Q: What does r2SCAN meta-GGA give for Sc2IrAgC in P4/mmm?
A: The elastic tensor component C$_{11}$ is 246 GPa, the elastic tensor component C$_{12}$ is 38.5 GPa, the elastic tensor component C$_{13}$ is 76.6 GPa, the elastic tensor component C$_{33}$ is 509 GPa, the elastic tensor component C$_{44}$ is 57.3 GPa and the elastic tensor component C$_{66}$ is 47.1 GPa.

Q: What does r2SCAN+U give for hexagonal FeInO$_{3}$?
A: The valence-band hole effective mass within the ab plane is 6.4 m₀ and the hole eff. mass (c direction) is 5.0 m₀.

Q: What does r2SCAN+rVV10 give for tetragonal BaCaSb in I4/mmm, No. 139?
A: The total magnetic moment per atom is 0.00 Bohr magnetons per atom.

Task: estimate the SCAN result for orthorhombic ZrGe in Cmcm, No. 63 (ε$_{biax}$ = +1.5% in the (001) plane).
Answer: density of states within about 0.2 eV of the Fermi energy 0.319 states/eV per atom, average Fermi velocity 4.653 10⁵ m/s, ΔE vs. the undeformed cell 5.788 meV/atom and average in-plane normal stress (+ tensile, − compressive) 3.267 GPa

Task: estimate the r2SCAN with spin–orbit coupling result for holes in Y3BiO6 in Cmc21.
Answer: thermopower at 600 K for a doping level of 1e+18 cm⁻³ 670 μV K⁻¹, thermopower at 600 K for a doping level of 1e+19 cm⁻³ 472 μV K⁻¹, thermopower at 600 K for a doping level of 1e+20 cm⁻³ 278 μV K⁻¹ and thermopower at 600 K for a doping level of 1e+21 cm⁻³ 113 μV K⁻¹

Q: What does DFT (PBEsol) give for cubic HfNbN$_{2}$ in Fd$\bar{3}$m, No. 227?
A: The bulk modulus B is 305 GPa.

Q: What does r2SCAN meta-GGA give for pyrite-type GeN$_{2}$?
A: The G-modulus is 250 GPa, the tensile modulus is 574 GPa, the Poisson's ratio (μ) is 0.15, the D$_{calc}$ is 6.53 g/cm^3, the bulk modulus is 274 GPa and the A$_{U}$ is 0.10.
As measured, it has a bulk modulus of 284 GPa.

Task: estimate the HSE06 hybrid DFT result for MoRhAg in Imm2.
Answer: V/N 15.0 Å^3/atom

Task: estimate the diffusion Monte Carlo on cohesion (with LDA's fixed nodes, against r2SCAN) result for monoclinic BaSc$_{2}$Si$_{3}$O$_{10}$ in P2$_{1}$/m, No. 11.
Answer: DMC correction to the cohesive energy 0.00 eV per atom

Q: What does HSE06 hybrid DFT give for C on O's site next to interstitial Cu in monoclinic HfO2 in P21/c (remark: C_O–Cu_i(+5) may not be converged; a level of C_O–Cu_i may be missing)?
A: The metastable (6+/5+) transition level above the valence band is 1.14 eV and the metastable (6+/5+) transition level below the conduction band is 4.55 eV.

Q: What does TASK give for Cs2PbZn2Te4 in C2/m (remark: doubtful)?
A: The effective mass of electrons is 0.33 m₀.

Task: estimate the r2SCAN meta-GGA result for MgBeS2 in Cm.
Answer: bulk modulus divided by modulus of rigidity 2.14, speed of longitudinal sound waves 7.40 km/s, transverse acoustic velocity 3.97 km/s, v$_{m}$ 4.43 km/s, Debye temperature T$_{D}$ 502 K and minimum phonon thermal conductivity 1.2 W m-1 K-1

Task: estimate the r2SCAN+rVV10 result for AgAlSe$_{2}$(101) covered by PtGe$_{2}$(101).
Answer: minimum distance across the interface d$_{min}$ 2.46 angstrom and dipole-induced potential shift at the interface -0.39 eV

Task: estimate the r2SCAN meta-GGA result for orthorhombic Li$_{4}$TiO$_{4}$ in Cmcm, No. 63.
Answer: rms displacement u$_{rms}$ of Li along [100] at T = 298 K 0.104 angstrom, square root of the b-axis mean-square displacement of Li at 298 K 0.104 angstrom, rms thermal displacement of Li atoms parallel to c at 298 K 0.105 angstrom, rms displacement u$_{rms}$ of Ti along [100] at T = 298 K 0.066 angstrom, square root of the b-axis mean-square displacement of Ti at 298 K 0.071 angstrom and rms thermal displacement of Ti atoms parallel to c at 298 K 0.066 angstrom

Task: estimate the r2SCAN+D3(BJ)-ATM result for tetragonal Nb$_{2}$RhSi$_{2}$ in P4/mbm, No. 127.
Answer: density of states within about 0.2 eV of the Fermi energy 0.580 states/eV per atom

Task: estimate the vdW-DF result for orthorhombic CaAg$_{2}$Sn$_{2}$ in Fmmm, No. 69.
Answer: density of states within about 0.4 eV of the Fermi energy 0.369 states/eV per atom

Task: estimate the MACE-MPA-0 (machine-learned potential) result for rhombohedral HgZn$_{4}$S$_{2}$Se$_{3}$ in R3m, No. 160.
Answer: lowest optical-branch frequency at the BZ center (negative for an imaginary mode) 25.78 cm-1

Task: estimate the DFT (PBEsol) result for cubic Ba$_{2}$TiSnS$_{6}$ in Fm$\bar{3}$m, No. 225.
Answer: lowest optical-branch frequency at the BZ center (negative for an imaginary mode) -130.4 cm-1

Q: What does r2SCAN+U give for monoclinic Li$_{6}$Mn$_{5}$SbO$_{12}$ in C2, No. 5?
A: The ⟨q$_{Bader}$⟩(Li) is 0.90 e, the ⟨q$_{Bader}$⟩(Mn) is 1.66 e, the ⟨q$_{Bader}$⟩(Sb) is 3.02 e and the ⟨q$_{Bader}$⟩(O) is -1.39 e.

Q: What does r2SCAN shifted to the HSE06 gap give for Y2O2Se in P-3m1?
A: The ordinary refractive index at 589 nm is 2.29 and the c-axis refractive index at 589 nm is 2.33.

Q: What does PET-OMat-S (machine-learned potential) give for tetragonal CdZnS$_{2}$ in P$\bar{4}$m2, No. 115 (ε$_{biax}$ = -0.8% in the (110) plane)?
A: The V/N is 22.9 Å^3/atom.

Task: estimate the DFT (PBEsol) result for tetragonal Ni$_{5}$Co$_{2}$Sn in I4/mmm, No. 139 (pressure: 5 GPa).
Answer: V/N 11.2 Å^3/atom

Task: estimate the HSE06 with spin–orbit coupling result for conduction-band electrons in trigonal MgBe$_{2}$As$_{2}$ in P$\bar{3}$m1, No. 164.
Answer: thermopower at 600 K for a doping level of 1e+18 cm⁻³ -488 μV K⁻¹, thermopower at 600 K for a doping level of 1e+19 cm⁻³ -292 μV K⁻¹ and thermopower at 600 K for a doping level of 1e+20 cm⁻³ -119 μV K⁻¹

Task: estimate the r2SCAN meta-GGA result for tetragonal ZnScO in I4/mmm, No. 139.
Answer: V/N 14.7 Å^3/atom

Q: What does r2SCAN+D3(BJ)-ATM give for monoclinic Ga$_{3}$GeCN$_{3}$ in Pm, No. 6 (pressure: 4.5 GPa)?
A: The lowest optical-branch frequency at the BZ center (negative for an imaginary mode) is 142.2 cm-1, the direction-averaged optical dielectric constant is 5.797 and the polarization-averaged long-wavelength refractive index is 2.408.

Q: What does r2SCAN meta-GGA give for orthorhombic Ce$_{3}$Ru$_{2}$Au$_{2}$Si$_{4}$ in Immm, No. 71?
A: The cerium 5d occupation number per atom is 2.2, the mean energy of the filled cerium 5d states measured from the Fermi level is -2.64 eV, the cerium 4f occupation number per atom is 1.1, the mean energy of the filled cerium 4f states measured from the Fermi level is -0.38 eV, the ruthenium 4d occupation number per atom is 7.5 and the mean energy of the filled ruthenium 4d states measured from the Fermi level is -2.55 eV.

Task: estimate the r2SCAN+DMFT at 600 K with a fixed double counting result for tetragonal Mn$_{7}$OsIr$_{2}$Ga$_{2}$ in I$\bar{4}$m2, No. 119 (double counting: fixed, kelvin: 600).
Answer: spectral weight on magnetic ions normalised to the total at the poorer edge of the DMFT energy gap, assigned 0 if there is no gap or a broad band sets it 0.00 %

Q: What does HSE06 hybrid DFT give for triclinic Tl$_{3}$PuSb$_{2}$S$_{6}$ in P$\bar{1}$, No. 2?
A: The calculated E$_{gap}$ is 1.51 eV.

Task: estimate the r2SCAN meta-GGA result for zincblende CoN.
Answer: cobalt 3d occupation number per atom 7.4, mean energy of the filled cobalt 3d states measured from the Fermi level -2.92 eV, nitrogen 2p occupation number per atom 4.1 and mean energy of the filled nitrogen 2p states measured from the Fermi level -5.68 eV

Q: What does r2SCAN+rVV10 give for Bi$_{2}$S$_{3}$(100) covered by PbF$_{2}$(111)?
A: The interfacial work of separation is 0.368 J m⁻², the minimum distance across the interface d$_{min}$ is 2.51 angstrom and the dipole-induced potential shift at the interface is -0.0109 eV.

Q: What does r2SCAN with spin–orbit coupling give for MgCd2S3 in Cmc21?
A: The r2SCAN gap with SOC is 2.39 eV.

Q: What does r2SCAN meta-GGA give for CaSiF6 in Fm-3m (remark: has imaginary modes)?
A: The most negative phonon frequency is -34 cm-1, the phonon cut-off frequency ν$_{max}$ is 836 cm-1 and the highest zone-centre LO frequency is 836 cm-1.